{"compound": "Mg2Hg2S3Se", "space_group": "R3m", "method": "MACE-MPA-0 (machine-learned potential)", "remark": "without LO-TO splitting", "maximum zone-center phonon frequency (no LO-TO splitting) [cm-1]": 335}
{"compound": "K2AgSbO4", "space_group": "I-4", "system": "-1% biaxial strain in the (001) plane", "method": "DFT (PBEsol)", "remark": "without LO-TO splitting", "maximum zone-center phonon frequency (no LO-TO splitting) [cm-1]": 665}
{"compound": "rock salt cadmium oxide", "system": "(001) biaxial strain, ε = -1.2%", "method": "PET-OMat-S (machine-learned potential)", "remark": "without LO-TO splitting", "maximum zone-center phonon frequency (no LO-TO splitting) [cm-1]": 264, "expt.": "unstrained CdO (rocksalt, Fm-3m): highest zone-centre phonon = 262 cm⁻¹ (infrared measurements)"}
{"compound": "PdTe5", "space_group": "P2/m", "system": "+3.6% shear strain between [100] and [010]", "method": "r2SCAN meta-GGA", "remark": "without LO-TO splitting", "maximum zone-center phonon frequency (no LO-TO splitting) [cm-1]": 176}